{"compound": "MgZnGe2O6", "space_group": "Cm", "method": "rigid-ion Morse (force field)", "compression modulus [GPa]": 124}
{"compound": "hexagonal La2O2S", "space_group": "P-3m1", "system": "at 6 GPa", "method": "PET-OMat-S+D3(BJ) (machine-learned potential)", "cell volume per atom [Å³ per atom]": 18, "observed": "La2O2S (P-3m1) at ambient pressure: volume 19.70 Å³/atom (diffraction)"}
{"compound": "intermetallic VOs₂Be", "space_group": "No. 225", "method": "DFT-r2SCAN", "shear modulus [GPa]": 130, "E [GPa]": 342}
{"compound": "Nb₂W₂C₃ (niobium tungsten carbide)", "space_group": "No. 139", "method": "DFT-PBEsol", "compression modulus [GPa]": 306}
{"compound": "intermetallic WRh₆Pt₂Zn", "space_group": "No. 12", "method": "DFT-r2SCAN", "cell volume per atom [Å³ per atom]": 14}
{"compound": "Y2TlAg", "space_group": "Fm-3m", "method": "LAK", "calculated band gap Eg [eV]": 0.0}
{"compound": "rutile stannic oxide", "system": "(001) biaxial strain, ε∥ = -3%, ε⊥ = 0", "method": "AM05+SOC", "strain-induced change in total energy [meV per atom]": 30.98, "mean in-plane stress (negative in compression) [GPa]": -14.13}
{"compound": "2H-silver indium oxide", "method": "PET-OMAD-S (machine-learned potential)", "cell volume per atom [Å³ per atom]": 15, "observed": "AgInO2 (R-3m): volume 14.63 Å³/atom (diffraction)"}
{"compound": "La3Ni4As4O2", "space_group": "I4/mmm", "method": "DFT-r2SCAN", "current spin polarisation (positive for majority spin) [%]": 0.0, "smallest unscreened plasma frequency for any polarisation direction [eV]": 0.38, "maximum plasma frequency over all directions [eV]": 4.20, "ρλ [10⁻¹⁶ Ω m²]": 19.2, "ρλ along the best axis [10⁻¹⁶ Ω m²]": 12.9, "rms group velocity of electrons at the Fermi energy [10⁵ m/s]": 4.42}
{"compound": "monoclinic lanthanum orthoniobate", "method": "DFT-r2SCAN", "cell volume per atom [Å³ per atom]": 14, "observed": "volume 13.85 Å³/atom (diffraction)"}
{"compound": "intermetallic Rh₂CuAl", "space_group": "No. 25", "method": "DFT-r2SCAN", "lowest Γ-point phonon frequency excluding acoustic modes (imaginary reported as negative) [cm^-1]": 107.2}
{"compound": "AlGa₂NP₂", "space_group": "No. 119", "method": "DFT-r2SCAN", "cell volume per atom [Å³ per atom]": 17}
{"compound": "Na₂ZrS₃ (sodium zirconium sulfide)", "space_group": "No. 12", "method": "DFT-r2SCAN", "cell volume per atom [Å³ per atom]": 21}
{"compound": "Tl₃InMo₂O₈ (thallium indium molybdenum oxide)", "space_group": "No. 1", "method": "r2SCAN+rVV10", "cell volume per atom [Å³ per atom]": 19}
{"compound": "ZnBe₄O₅ (zinc beryllium oxide)", "space_group": "No. 36", "method": "DFT-r2SCAN", "cell volume per atom [Å³ per atom]": 8}
{"compound": "MoSi2C3", "space_group": "P3m1", "method": "PET-OMat-S (machine-learned potential)", "C44 [GPa]": 84.35, "Poisson's ratio (Hill)": 0.285, "aggregate compressional wave velocity VP [km s⁻¹]": 8.583, "polycrystalline transverse sound velocity [km s⁻¹]": 4.704, "θD from the mean sound velocity [K]": 697.1}